* Zr-Ta-Ga compound ZrTa2Ga (Cmcm): DFT (r2SCAN) nearest neighbours (Ta–Ga) 2.77 Å, nearest neighbours (Ta–Ta) 2.78 Å, nearest neighbours (Zr–Ga) 2.85 Å
* Cs2H2SSe (Pm): SevenNet-l3i5 (machine-learned potential) (remark: doubtful: it relaxed to a cell whose proportions differ from the given one's by over 8%) shear modulus (Hill average) 4.34 GPa, Young's modulus (Hill average) 11.24 GPa, Poisson's ratio (Hill average) 0.294, longitudinal speed of sound in a polycrystal 2.204 km/s, transverse speed of sound in a polycrystal 1.190 km/s, elastic Debye temperature 121.8 K
* Pb2ZrTiO6 (I4mm), (211) surface: DFT (r2SCAN) (remark: perhaps lowered by a distortion) surface energy 0.96 J/m²
* lanthanum vanadium oxide (LaVO4) (P4/nbm), pressure: 3 GPa: hybrid DFT (HSE06) theoretical band gap 4.07 eV [observed: LaVO4 (P21/c): optical gap = 3.4 eV (roughly, from a Tauc plot that assumes an indirect gap, at room temperature, by diffuse reflectance, on a polycrystal)]
* BaCu(CO3)2 (P-1): DFT (r2SCAN) formation energy -1.79 eV per atom
* NbMoSe4 (Cmm2): DFT (LDA) (remark: doubtful: it includes the strain energy of another functional's geometry) formation energy -0.79 eV per atom
* cesium potassium cadmium oxide (CsKCdO2) (C2/m): DFT-PBEsol shear modulus (Hill average) 15.73 GPa, Young's modulus (Hill average) 39.32 GPa, Poisson's ratio (Hill average) 0.250, longitudinal speed of sound in a polycrystal 3.103 km/s, transverse speed of sound in a polycrystal 1.792 km/s
* Sc-Cu-Zn compound ScCu2Zn (Pm-3m): LDA (VWN) (remark: doubtful: it includes the strain energy of another functional's geometry) energy relative to the Fm-3m order 71.09 meV/atom